Table 1. Ionization energy of some elements
Element	IE (kJ/mol)
iodine (I)	1008
xenon (Xe)	1170
cesium (Cs)	376
barium (Ba)	503
lanthanum (La)	538
cerium (Ce)	534
praseodymium (Pr)	528
neodymium (Nd)	533
promethium (Pm)	539
samarium (Sm)	545